{"compound": "SnS2", "space_group": "R-3m", "method": "r²SCAN+rVV10", "volume [Å³/atom]": 25.7}
{"compound": "hexagonal Be3 Ca1 O4", "space_group": "P-62c", "method": "DFT-r2SCAN", "volume [Å³/atom]": 9.8}
{"compound": "B3 aluminum monophosphide", "system": "+3.6% strain applied along the [111] axis", "method": "PET-OMat-S+D3(BJ) (machine-learned potential)", "volume [Å³/atom]": 20.7}
{"compound": "orthorhombic Ca4 Cu3 Ge1", "space_group": "Pmm2", "method": "DFT-r2SCAN", "volume [Å³/atom]": 24.2}
{"compound": "tetragonal Hg1 Na2 S4 Si1", "space_group": "I-42m", "method": "DFT-HSE06", "volume [Å³/atom]": 24.4}
{"compound": "monoclinic Co1 N5 Ti2 W1", "space_group": "C2/m", "method": "DFT-r2SCAN", "volume [Å³/atom]": 10.3}
{"compound": "chalcopyrite zinc silicon diarsenide", "system": "at 1 gigapascals", "method": "PBEsol+D3", "volume [Å³/atom]": 20.6}
{"compound": "cubic Cs6 F2 O8 S1 Te1", "space_group": "F-43m", "method": "PET-OMAD-S (machine-learned potential)", "volume [Å³/atom]": 24.5}
{"compound": "trigonal Al1 As2 Cu3", "space_group": "P31m", "method": "r²SCAN+rVV10", "volume [Å³/atom]": 16.5}
{"compound": "tetragonal Au1 Pd2 Y1", "space_group": "P4/mmm", "method": "r²SCAN+rVV10", "volume [Å³/atom]": 17.6}
{"compound": "hexagonal Cu2 Hf1 Sn1", "space_group": "P6₃/mmc", "method": "DFT-r2SCAN", "volume [Å³/atom]": 16.6}
{"compound": "Li7O2Cl3", "space_group": "I4/mmm", "system": "at 6 GPa", "method": "PET-OMat-S (machine-learned potential)", "volume [Å³/atom]": 11.5}
{"compound": "tetragonal Hf1 O1 Se1", "space_group": "P4/nmm", "system": "(110) plane strained biaxially by -2.25%", "method": "DFT-HSE06", "volume [Å³/atom]": 14.0}
{"compound": "Si5C3Ge2", "space_group": "I-4m2", "method": "PET-OMAD-S (machine-learned potential)", "volume [Å³/atom]": 13.9}
{"compound": "SiO2", "space_group": "I-42d", "method": "DFT-r2SCAN", "volume [Å³/atom]": 14.8, "experimental value": "SiO2 (P3221): volume = 12.56 Å³/atom (diffraction)"}
{"compound": "orthorhombic La1 N1 O2 Ti1", "space_group": "I2₁2₁2₁", "method": "DFT-HSE06", "volume [Å³/atom]": 12.1}
{"compound": "C15 YIr₂", "space_group": "Fd-3m", "method": "r²SCAN0", "volume [Å³/atom]": 17.5, "experimental value": "volume = 17.75 Å³/atom (diffraction)"}
{"compound": "monoclinic Be7 O11 Si2", "space_group": "P2₁", "method": "DFT-r2SCAN", "volume [Å³/atom]": 8.1}
{"compound": "YScIn2N4", "space_group": "P4mm", "system": "+1% biaxial strain in the (001) plane", "method": "DFT-HSE06", "volume [Å³/atom]": 12.9}
{"compound": "Ag2MgF8", "space_group": "P21/c", "method": "DFT-r2SCAN", "volume [Å³/atom]": 13.4}
{"compound": "orthorhombic Ba₂SiO₄ (dibarium silicate)", "space_group": "Fddd", "method": "AM05", "volume [Å³/atom]": 17.4, "experimental value": "Ba2SiO4 (Pnma): volume = 15.84 Å³/atom (diffraction)"}
{"compound": "triclinic Mn1 Na1 O5 P1", "space_group": "P-1", "method": "MACE-MPA-0 (machine-learned potential)", "volume [Å³/atom]": 11.0}
{"compound": "orthorhombic Au1 Bi1 Cs2", "space_group": "Cmcm", "method": "SG4", "volume [Å³/atom]": 42.4}
{"compound": "tetragonal Al2 S1 Se2", "space_group": "I4₁md", "system": "at 1 gigapascals", "method": "DFT-PBEsol", "volume [Å³/atom]": 25.9}
{"compound": "hexagonal Nb1 S4 Sn2 Ta1", "space_group": "P-6m2", "method": "DFT-r2SCAN", "volume [Å³/atom]": 21.1}
{"compound": "L10 NiFe", "space_group": "P4/mmm", "system": "-3% uniaxial strain along [100]", "method": "optPBE-vdW", "volume [Å³/atom]": 11.2, "experimental value": "unstrained NiFe (P4/mmm): volume = 11.49 Å³/atom (diffraction)"}
{"compound": "Li4Sc3GaS8", "space_group": "R-3m", "method": "DFT-r2SCAN", "volume [Å³/atom]": 17.6}
{"compound": "AgCuSc2S4", "space_group": "I-42m", "method": "SevenNet-l3i5 (machine-learned potential)", "volume [Å³/atom]": 23.0}
{"compound": "tetragonal Al5 Co1 Nb1 Ru5", "space_group": "I-4m2", "method": "DFT-HSE06", "volume [Å³/atom]": 13.3}
{"compound": "monoclinic Ge2 Mn1 Pd1", "space_group": "C2/m", "method": "DFT-r2SCAN", "volume [Å³/atom]": 16.2}
{"compound": "hexagonal Nb1 Pt3 S4 Se4", "space_group": "P-6m2", "method": "r²SCAN+D3(BJ)", "volume [Å³/atom]": 20.0}
{"compound": "Li4HF3", "space_group": "Pm-3m", "system": "+0.75% uniaxial strain along [111]", "method": "DFT-PBEsol", "volume [Å³/atom]": 8.1}